Computed values

NiFe2O4 in P-1; r2SCAN+U; formation energy: -1.57 eV atom⁻¹; vs experimental value: NiFe2O4 (Fd-3m): formation enthalpy -1081.1 kJ/mol
TlHfTe2 in P3m1; DFT-r2SCAN; mass density: 7.94 g/cm^3; energy relative to competing phases: 68 meV atom⁻¹; crystal binding energy relative to isolated atoms: 3.92 eV atom⁻¹; N(EF): 0.62 per eV per atom
Cd2Os2O7 in Fd-3m; DFT-HSE06; highest magnetic moment on any atom: 1.28 μ_B; saturation magnetic polarisation Js: 0.00 T; energy of the lowest non-ferromagnetic order relative to the ferromagnetic state: -181 meV per magnetic atom; vs experimental value: ordered moment 0.59 μB (for Os, by neutron diffraction)
(100)-oriented LaAl4 surface in I4/mmm, 8.7 Å film; DFT-PBE (remark: doubtful); density of electronic states g(E) within roughly 0.2 eV on either side of the Fermi level: 0.441 states/eV per atom
stishovite (SiO2) in P42/mnm, (100) slab, 4.2 Å film; HSE06@PBE; theoretical minimum direct band gap: 6.534 eV; vs experimental value: bulk SiO2 (P42/mnm): optical gap 8.75 eV (single crystal, 290 K, optical absorption threshold)
MgAgSb in F-43m; DFT-r2SCAN; mass density: 5.71 g/cm^3; energy relative to competing phases: 35 meV atom⁻¹; crystal binding energy relative to isolated atoms: 2.63 eV atom⁻¹
RbTiF5 in R-3c; r2SCAN+U; mass density: 3.27 g/cm^3; energy relative to competing phases: 54 meV atom⁻¹
AgGeF5 in I-4; r2SCAN+rVV10; theoretical energy gap: 2.60 eV
SrEuPt2 in Cmcm; DFT-r2SCAN; mass density: 10.38 g/cm^3; energy relative to competing phases: 72 meV atom⁻¹; crystal binding energy relative to isolated atoms: 4.74 eV atom⁻¹; N(EF): 0.94 per eV per atom
LaPd2Be2C in I4/mmm; DFT-r2SCAN; mass density: 7.10 g/cm^3; energy relative to competing phases: 115 meV atom⁻¹; crystal binding energy relative to isolated atoms: 5.03 eV atom⁻¹; N(EF): 0.21 per eV per atom
MgZnO2 in P-6m2; DFT-PBEsol; bulk modulus B0: 144 GPa
LiSrIrH6 in F-43m; DFT-r2SCAN; formation energy: -0.63 eV atom⁻¹